DFT results

With sX-LDA, we obtain for orthorhombic ordered MgS0.2Se0.8 (Immm) a calculated band gap of 2.1 eV.

When IrMo (Pmma) is measured, the band gap is 0 eV (a metal, no gap). With LDA, we obtain for rhombohedral IrMo (R-3m) a calculated band gap of 0.0 eV.

Calculations on monoclinic Br2ClY (C2/m) (+2.25% biaxial strain in the (001) plane, other dimensions held) with HSE06+D3 yield a calculated band gap of 5.4 eV.

With optPBE-vdW, we obtain for a (010)-oriented surface of monoclinic LaN2 (C2/c) (4.1 Å film) a calculated band gap of 0.0 eV.

Calculations on rhombohedral Cl3LiMn (R-3) with r2SCAN+U yield a calculated band gap of 4.4 eV.

Calculations on monoclinic CaO3Se (P21/c) with GW (G₀W₀@r2SCAN) yield a calculated band gap of 7.1 eV.

As measured, HfO2 (phase not stated) has a band gap of 5.6 eV (approximate, gate dielectric). With HSE, we obtain for orthorhombic HfO2 (Pbca) a calculated band gap of 5.7 eV.

Calculations on trigonal BrClH2Mn2O2 (P3m1) with r2SCAN+U+rVV10 yield a calculated band gap of 3.1 eV.

Calculations on cubic Ag7Ir (Fm-3m) (-1.5% biaxial strain in the (001) plane) with HSE yield a calculated band gap of 0.0 eV.

With r2SCAN+U+rVV10, we obtain for V3OF11 (P1) a calculated band gap of 1.9 eV.

With HISS, we obtain for SrPdMnGe2 (F222) a calculated band gap of 0.0 eV.

Calculations on orthorhombic Al5Ir6Zn (Cmmm) with GGA-PBEsol yield a calculated band gap of 0.0 eV.

With GGA-PBEsol, we obtain for orthorhombic Co2PbSn3 (Fmm2) (at 6 GPa) a calculated band gap of 0.0 eV.

When unstrained GaP0.5As0.5 (alloy, F-43m) is measured, the band gap is 2.0 eV (300 K). Calculations on monoclinic ordered GaP0.5As0.5 (Cm) (+3% biaxial strain in the (010) plane) with r²SCAN yield a calculated band gap of 1.0 eV.

With HISS, we obtain for KAgMnCl6 (P312) a calculated band gap of 1.9 eV.

Calculations on chalcopyrite N2SiZn with DD-RSH-CAM yield a calculated band gap of 5.4 eV.

Calculations on monoclinic Br2Cl2KNbO (C2) with HSE yield a calculated band gap of 3.0 eV.

Calculations on orthorhombic CaMgO10W4 (Amm2) with r²SCAN yield a calculated band gap of 0.0 eV.

With r²SCAN, we obtain for monoclinic Ba3CaIr2O9 (C2/c) a calculated band gap of 0.0 eV.

With HSE, we obtain for tetragonal NpSi3 (P4/mmm) (+0.8% biaxial strain in the (001) plane) a calculated band gap of 0.0 eV.

With r²SCAN, we obtain for tetragonal Al3FeNi12 (P4/mmm) a calculated band gap of 0.0 eV.

Calculations on monoclinic B2CoO4 (C2/c) with r2SCAN+U yield a calculated band gap of 3.1 eV.

Calculations on α-KrF2 (I4/mmm) with DD-RSH-CAM yield a calculated band gap of 9.0 eV.

Calculations on orthorhombic HfO6S (Pnma) with HSE yield a calculated band gap of 4.9 eV.

Calculations on Ag2NpO2(PO4)2 (C2/m) with HSE yield a calculated band gap of 1.8 eV.

Calculations on trigonal CaCl6MgSn (P-31c) with HSE yield a calculated band gap of 4.4 eV.

With HSE, we obtain for cubic LiNbRhTl (F-43m) a calculated band gap of 1.3 eV.

Calculations on rhombohedral AgAl2Cu2Ni3 (R3m) with HSE yield a calculated band gap of 0.0 eV.

Calculations on orthorhombic BrIORb4 (Cmcm) with HSE yield a calculated band gap of 1.9 eV.

Calculations on K7Nb(SO4)6 (R-3) with HSE yield a calculated band gap of 4.5 eV.

Calculations on orthorhombic CeF4Rb (Pnma) with HSE yield a calculated band gap of 4.7 eV.

Calculations on tetragonal Cd3GeO5 (P4/nmm) with HSE yield a calculated band gap of 1.9 eV.